First-principles data

Crystal & Space group & Case & measured & Method & Volume [Å^3/atom] \\
\hline
AuMo3N & Pm-3m & - & - & r2SCAN meta-GGA & 14 \\
α-GeTe & - & -0.5% uniaxial deformation along [1-100] & unstrained GeTe (Fm-3m): volume = 27.16 Å³/atom (diffraction) & MACE-MPA-0 (machine-learned potential) & 29 \\
TaY3O7 & Cmcm & - & TaY3O7 (C2221): volume = 13.17 Å³/atom (diffraction) & r2SCAN meta-GGA & 13 \\
Pt7Ni5 & C2/m & - & - & r2SCAN meta-GGA & 14 \\
GaIr2Ca2Si & P4mm & - & - & r2SCAN meta-GGA & 20 \\
WHfO5 & P-1 & - & - & HSE06+D3 & 12 \\
Pr2SiO4Te & P21/c & - & volume = 17.40 Å³/atom (diffraction) & r2SCAN meta-GGA & 18 \\
Rb6CaO4 & P63mc & - & - & r2SCAN meta-GGA & 23 \\